Calculated properties

AuAg2In [I-4m2]; BEEF-vdW; electronic DOS in a window of about ±0.2 eV centered on the Fermi energy 0.317 states/eV per atom; mean Fermi speed 11.97 10⁵ m/s; free-carrier plasma energy averaged over all directions 8.101 eV; ωp (basal plane) 7.941 eV; bare c-axis plasma frequency ωp,c 8.410 eV; direction-averaged ρλ 9.382 10⁻¹⁶ Ω m²
FeCuO3 [R-3]; PBEsol+DMFT (remark: not the ground state); maximum PM-phase persistent d-shell moment 1.996 μB; largest instantaneous d-shell moment m_inst 2.321 μB
YAG (Y3Al5O12) [Ia-3d]; SCAN (remark: without LO-TO splitting); maximum zone-center phonon frequency (no LO-TO splitting) 875 cm-1 [lab value: highest zone-centre phonon = 857 cm⁻¹ (garnet, powder, 300 K, Raman spectroscopy)]
ZnBi2MnO6 [R3]; PBEsol+DMFT; maximum PM-phase persistent d-shell moment 2.939 μB; largest instantaneous d-shell moment m_inst 3.135 μB
amorphous Zr76Si15Sr9 oxide; r²SCAN+rVV10 (remark: a learned potential made the glass; this method failed its lab check; its conductivities tend to be low); harmonic (Allen-Feldman) thermal conductivity at 100 K 0.457 W/mK; harmonic (Allen-Feldman) thermal conductivity at 150 K 0.640 W/mK; harmonic (Allen-Feldman) thermal conductivity at 200 K 0.768 W/mK; harmonic (Allen-Feldman) thermal conductivity at 250 K 0.858 W/mK; harmonic (Allen-Feldman) thermal conductivity at 400 K 1.00 W/mK; harmonic (Allen-Feldman) thermal conductivity at 500 K 1.04 W/mK
Sc4BBi2 [I4/mmm]; DFT (r2SCAN); 3d orbital population per Sc atom (occupied states) 1.8; centre of gravity of the occupied Sc 3d states with respect to the Fermi energy -2.26 eV; 2p orbital population per B atom (occupied states) 2.8; centre of gravity of the occupied B 2p states with respect to the Fermi energy -2.19 eV; 6s orbital population per Bi atom (occupied states) 1.7; centre of gravity of the occupied Bi 6s states with respect to the Fermi energy -11.62 eV
9R-BaRuO3 [R-3m]; DFT (r2SCAN); pressure derivative of the band gap -13.4 meV/GPa; computed hydrostatic deformation potential of the gap (dE_g/dlnV) 1.53 eV; computed volume deformation potential of the minimum direct band gap 0.57 eV; logarithmic volume derivative of the magnetic moment 1.22; bulk modulus under hydrostatic loading 114 GPa
CH4CsN3 [Pnma]; r²SCAN+rVV10; shear modulus of elasticity 12.1 GPa; Young's modulus E 31.7 GPa; ν 0.31; ρ_calc 3.24 g/cc; bulk modulus under hydrostatic loading 28.2 GPa; universal elastic anisotropy index 0.87
CsK2Br3 [I4/mmm]; rSCAN (remark: doubtful: it includes the strain energy of another functional's geometry); total-energy difference E − E_P-3m1 21.27 meV per atom
YPd9Ag2 [P4/mmm]; DFT (r2SCAN); plasma frequency 4.12 eV; square root of the mean-square Fermi velocity 3.45 ×10⁵ m/s; product of resistivity and mean free path 13.2 ×10⁻¹⁶ Ω m²; lowest plasma frequency ωp 3.66 eV; largest principal plasma frequency 4.33 eV; resistivity–mean free path product along the best axis 12.2 ×10⁻¹⁶ Ω m²
MgTaB4 [Immm]; DFT (r2SCAN); 5d orbital population per Ta atom (occupied states) 3.9; centre of gravity of the occupied Ta 5d states with respect to the Fermi energy -3.83 eV; 2p orbital population per B atom (occupied states) 2.7; centre of gravity of the occupied B 2p states with respect to the Fermi energy -4.95 eV
Sr4Ag2Ga [R-3m]; DFT (r2SCAN); avg. Im ε_inter for λ from 800 to 2500 nm 36
junction between Hg0.0625Cd0.125Mg0.8125S0.3125Te0.6875 and Hg0.3125Zn0.4375Mg0.25Te, pseudomorphic on Zn0.3125Mg0.6875Te(001); HSE06 + spin-orbit coupling; conduction band discontinuity ΔEc (positive if higher in the second layer) -0.257 eV; valence band discontinuity ΔEv (positive if higher in the first layer) -0.654 eV; computed band gap Eg of the first layer 2.171 eV; computed band gap Eg of the second layer 1.260 eV
TiIn [Pmma]; DFT (r2SCAN); D(EF) 0.49 per eV per atom
P2S3 [P21/c]; r²SCAN+rVV10; enthalpy of formation -0.19 eV per atom [lab value: P2S3 (phase not stated): formation enthalpy = -19.2 kcal/mol (relative to white phosphorus)]
Ba4Ge3S9Cl2 [P63]; r²SCAN+rVV10; in-plane (ab) hole effective mass 10 m₀; c-axis hole effective mass 5.8 m₀
Pb9Ti5O28 [P-1]; r²SCAN+U+rVV10; enthalpy of formation -1.84 eV per atom
CuO [P-1], (001) slab; r²SCAN+U+rVV10 (remark: may be polar); specific surface energy 1.35 J/m²
amorphous B0.8Si0.11N0.09 (mass density 1.850 g cm⁻³); r²SCAN+rVV10 (remark: a learned potential made the glass); specific heat capacity in the harmonic approximation at 500 K 1.47 J g⁻¹ K⁻¹; specific heat capacity in the harmonic approximation at 600 K 1.58 J g⁻¹ K⁻¹
WO3 (001)/CaWO4 (001); r²SCAN+rVV10 with HSE06 band edges; valence band discontinuity ΔEv (positive if higher in the film) -0.750 eV; conduction band discontinuity ΔEc (positive if higher in the film) -4.67 eV
LaO(NO3) [Pcca]; r²SCAN+rVV10 and r²SCAN; dimensionless Fröhlich hole–phonon coupling constant 5.95; average longitudinal optical (LO) phonon energy 55 meV
NiPt6Al2 [Fmmm]; DFT (r2SCAN); mean atomic volume 14.2 Å³ per atom
Ba2NdRuO6 [Fm-3m]; DFT (r2SCAN); electron DOS mass mde 1.5 m₀; Nc at 300 K 4.4e+19 cm⁻³; energy difference from the first conduction band to the next with the same spin 0.50 eV; mh* 2.7 m₀; hole DOS mass mdh 3.5 m₀; hole effective density of states (Nv) at 300 K 1.6e+20 cm⁻³
Zr3RuIr2 [Cmmm]; DFT (r2SCAN); plasma frequency 5.68 eV; square root of the mean-square Fermi velocity 5.63 ×10⁵ m/s; product of resistivity and mean free path 9.31 ×10⁻¹⁶ Ω m²; lowest plasma frequency ωp 4.55 eV; largest principal plasma frequency 7.02 eV; resistivity–mean free path product along the best axis 5.90 ×10⁻¹⁶ Ω m²